According to PBEsol, LiCd2InTe4 (I-42m) has an elastic constant C33 of 43.99 GPa, an elastic constant C44 of 16.95 GPa, a Poisson's ratio (Hill average) of 0.334, a longitudinal speed of sound in a polycrystal of 3.013 km/s, a transverse speed of sound in a polycrystal of 1.505 km/s and an elastic Debye temperature of 156.3 K. According to PBEsol, ZrPdGe (P-62m) has an elastic constant C33 of 224.1 GPa, an elastic constant C44 of 99.78 GPa, a Poisson's ratio (Hill average) of 0.314, a longitudinal speed of sound in a polycrystal of 5.380 km/s, a transverse speed of sound in a polycrystal of 2.802 km/s and an elastic Debye temperature of 364.5 K. At the PBEsol level, MgNi4Ga3 (R-3m) shows an elastic constant C33 of 256.7 GPa, an elastic constant C44 of 42.76 GPa, a Poisson's ratio (Hill average) of 0.341, a longitudinal speed of sound in a polycrystal of 5.273 km/s, a transverse speed of sound in a polycrystal of 2.592 km/s and an elastic Debye temperature of 376.5 K. According to r2SCAN+D3(BJ), Lu2N (R-3m) has an elastic constant C33 of 202.4 GPa, an elastic constant C44 of 24.17 GPa, a Poisson's ratio (Hill average) of 0.302, a longitudinal speed of sound in a polycrystal of 3.841 km/s, a transverse speed of sound in a polycrystal of 2.045 km/s and an elastic Debye temperature of 257.8 K. At the PBEsol level, ZrOsGa (P-62m) shows an elastic constant C33 of 271.9 GPa, an elastic constant C44 of 144.1 GPa, a Poisson's ratio (Hill average) of 0.270, a longitudinal speed of sound in a polycrystal of 5.419 km/s, a transverse speed of sound in a polycrystal of 3.042 km/s and an elastic Debye temperature of 398.6 K. At the PBE level, cubic GaAs shows an elastic constant C33 of 99.5 GPa, an elastic constant C44 of 51.3 GPa and an elastic constant C66 of 51.3 GPa. Measurements on it find a C44 of 60.4 GPa. At the rev-vdW-DF2 level, Hf2SnC MAX phase (P6_3/mmc) shows an elastic constant C33 of 256 GPa, an elastic constant C44 of 101 GPa and an elastic constant C66 of 90.5 GPa. At the PBEsol level, Hf2Pt3Al (R-3m) shows an elastic constant C33 of 385.4 GPa, an elastic constant C44 of 41.13 GPa, a Drude plasma energy (mean over directions) of 3.166 eV, a Drude plasma energy (in the basal plane) of 3.074 eV, a Drude plasma energy (along c) of 3.342 eV and a resistivity times mean free path, ρλ (mean over directions) of 13.60 10⁻¹⁶ Ω m². According to PBEsol, In3Se3S (R-3m) has an elastic constant C33 of 86.84 GPa, an elastic constant C44 of 7.37 GPa, a Poisson's ratio (Hill average) of 0.416, a longitudinal speed of sound in a polycrystal of 3.475 km/s, a transverse speed of sound in a polycrystal of 1.314 km/s and an elastic Debye temperature of 149.3 K. According to OFR2, rock-salt TiC has an elastic constant C33 of 536 GPa, an elastic constant C44 of 179 GPa and an elastic constant C66 of 179 GPa. In experiments on TiC (Fm-3m), the C44 is 175 GPa (cubic, single crystal, 298 K). At the HSE06+D3 level, InS (P-3m1) shows an elastic constant C33 of 19.95 GPa, an elastic constant C44 of 6.37 GPa and a Poisson's ratio (Hill average) of 0.260. According to rVV10, fluorite-type SrCl2 has an elastic constant C33 of 74.2 GPa, an elastic constant C44 of 9.6 GPa and an elastic constant C66 of 9.6 GPa. When it is measured, the C44 is 9.72 GPa (195 K, ultrasonic pulse echo). At the vdW-DF3-opt2 level, gamma-Ge3N4 (Fd-3m) shows an elastic constant C33 of 361 GPa, an elastic constant C44 of 219 GPa and an elastic constant C66 of 219 GPa. According to HSE06, ordered Ta0.2Nb0.8N (P-6m2) has an elastic constant C33 of 887.0 GPa, an elastic constant C44 of 250.3 GPa, a Poisson's ratio (Hill average) of 0.210, a longitudinal speed of sound in a polycrystal of 8.494 km/s, a transverse speed of sound in a polycrystal of 5.149 km/s and an elastic Debye temperature of 769.7 K. According to LDA, Ca2N (R-3m) has an elastic constant C33 of 60.7 GPa, an elastic constant C44 of 3.8 GPa and an elastic constant C66 of 40.0 GPa. At the r2SCAN level, Cd2Zn2Se3Te (P3m1) shows an elastic constant C33 of 103.4 GPa, an elastic constant C44 of 15.86 GPa, a Poisson's ratio (Hill average) of 0.337, a longitudinal speed of sound in a polycrystal of 3.748 km/s, a transverse speed of sound in a polycrystal of 1.857 km/s and an elastic Debye temperature of 206.7 K.